PBEsol with spin–orbit coupling gives ordered Mg2IrGe0.5Si0.5 [P-6m2, no. 187] a plasma energy of 4.8 eV, a root mean square Fermi speed of 0.76 ×10⁶ m/s, a states of both spins at Fermi level of 0.26 per eV per atom, an electron phonon coupling lambda of 0.26, a transport electron phonon coupling of 0.28 and a phonon energy below which half of the transport coupling lies of 15 meV.
PET-OMat-S (machine-learned potential) gives calcium molybdate (CaMoO4) [P21/c, no. 14] a volume of 33.8 Å³ per atom. Measurements on CaMoO4 (I41/a) find a volume of 12.99 Å³/atom (298 K, diffraction).
HSE06 with spin–orbit coupling gives mobile electrons in Rb2ScSi4O10F [I4/m, no. 87] a Seebeck coefficient at 900 K (doping 1e+18 per cm³) of -574 μV/K, a Seebeck coefficient at 900 K (doping 1e+19 per cm³) of -377 μV/K and a Seebeck coefficient at 900 K (doping 1e+20 per cm³) of -194 μV/K.
GGA-PBEsol predicts that lithium orthovanadate (Li3VO4) [C2/m, no. 12] (fixed Li3NbO4 cell) has an elastic Debye temperature of 534.9 K.
r²SCAN gives Li5Mg2Ag5 [C2/m, no. 12] a nearest neighbours (Li–Ag) of 2.75 Å, a nearest neighbours (Li–Li) of 2.78 Å and a nearest neighbours (Mg–Ag) of 2.81 Å.
GGA-PBEsol predicts that LaYV2O8 [I-4m2] (at 3 GPa) has a calculated smallest direct gap of 3.007 eV.
r²SCAN predicts that TlPuHF6 [P1, no. 1] has a magnetisation of 0.31 T.
HSE gives the (0001) facet of CdI2-type zirconium diselenide (terminated by Se over Zr, from the bulk band edges) a surface ionization energy of 6.08 eV. Experiment gives ZrSe2 (P-3m1) a surface ionisation energy of 6.12 eV (single crystal, (001) face, photoemission).